potassium thallium chromium iodide K₂TlCrI₆ [R3̄] by r2SCAN+U+rVV10 → m_e* (∥ ab) 2.4 m₀, m_e* along c 27 m₀
KRbGa2F6 [P1] by HSE06+BSE → E_B of the lowest-lying direct exciton 1.866 eV, lowest dipole-allowed exciton energy 4.599 eV, 589 nm refractive index with excitonic contributions included 1.631
bismuth manganese oxide BiMnO₄ [I4₁/a] by r2SCAN+U → average Bader volume per Bi atom 16.1 Å^3, average Bader volume per Mn atom 7.3 Å^3, average Bader volume per O atom 12.9 Å^3
Cd4ZnS5 [I-4] by r2SCAN+rVV10 → V/N 24 Å3/atom
Ti₂Si₂AsSe [P4mm] by r²SCAN → ε_2 at 3 eV excluding the intraband (Drude) term 23, ε_2 at 5 eV excluding the intraband (Drude) term 14
Lu2Si2O7 [C2/m] by DD-RSH-CAM with spin-orbit coupling → computed energy band gap 8.6 eV; vs lab value: optical gap 7.15 eV (10 K, exciton peak in synchrotron VUV luminescence excitation)
silver(II) sulfate [I4̄] by r2SCAN shifted to the HSE06 gap → computed energy difference ΔE (absorption onset minus band gap) 0.18 eV, direct absorption onset at α = 10 μm⁻¹ 2.08 eV, coefficient of direct absorption for 589 nm light 27 per μm, ideal PCE at 0.5 μm absorber thickness (direct transitions only) 16.6 %
Sm-Mo-Fe compound SmMo₂Fe₁₀ [Immm], (001) surface by r²SCAN → surface energy per unit area 2.4 J/m²
Cu2GeS3 [Cmc21] by r²SCAN → Cu 3d electron count per atom (filled states) 9.7, occupied Cu 3d band centre relative to the VBM -2.04 eV, Ge 4s electron count per atom (filled states) 1.3, occupied Ge 4s band centre relative to the VBM -10.86 eV, Ge 4p electron count per atom (filled states) 2.2, S 3p electron count per atom (filled states) 4.7
ErSCl [Pmmn] by r2SCAN+rVV10 and r2SCAN → Fröhlich coupling constant α for electrons 2.32, electron polaron binding energy 79 meV, polaronic electron mass 1.1 m₀, average LO phonon energy 33 meV
lanthanum platinum germanide La₃Pt₄Ge₄ [Immm] by r²SCAN → Ge 4s electron count per atom (filled states) 1.4, occupied Ge 4s band center relative to the Fermi level -9.04 eV, Ge 4p electron count per atom (filled states) 2.9, occupied Ge 4p band center relative to the Fermi level -3.25 eV
perovskite calcium stannate by r²SCAN → hole polaron coupling constant α 5.7, Frohlich parameter (electron) 1.9
potassium thorium selenide K₂ThSe₃ [C2/m] by r2SCAN+rVV10 → VB1–VB2 splitting 0.00 eV
Ba3Si6O9N4 [P3], at 300 K by r²SCAN → κ_L 3.3 W/mK, k_L (no isotope scattering) 3.4 W/mK, lattice thermal conductivity including grain-boundary scattering (100 nm grains) 2.3 W/mK, lattice thermal diffusivity α_L 1.7 mm²/s, ρc_v 1.91 MJ/(m³ K), heat-capacity-weighted anharmonic linewidth-to-frequency ratio in percent 1.6
Fe-Co-Pt compound FeCoPt₂ [Pmm2] by r²SCAN → magnitude of the spin contribution to the iron magnetic moment in the presence of SOC 3.31 Bohr magnetons, magnitude of the spin contribution to the cobalt magnetic moment in the presence of SOC 2.17 Bohr magnetons, magnitude of the spin contribution to the platinum magnetic moment in the presence of SOC 0.42 Bohr magnetons, net spin moment with SOC 6.02 μB per formula unit
L12 Mn₃Ge [Pm3̄m] by r²SCAN → shear elastic modulus 67.6 GPa, modulus of elasticity in tension 160 GPa, Poisson ratio (ν) 0.18, theoretical density 7.14 g/cm^3, bulk modulus 83.8 GPa, universal anisotropy index (5G_V/G_R + K_V/K_R − 6) 0.33; vs lab value: Mn3Ge (hexagonal, P63/mmc): bulk modulus 66 GPa (resonant ultrasound spectroscopy)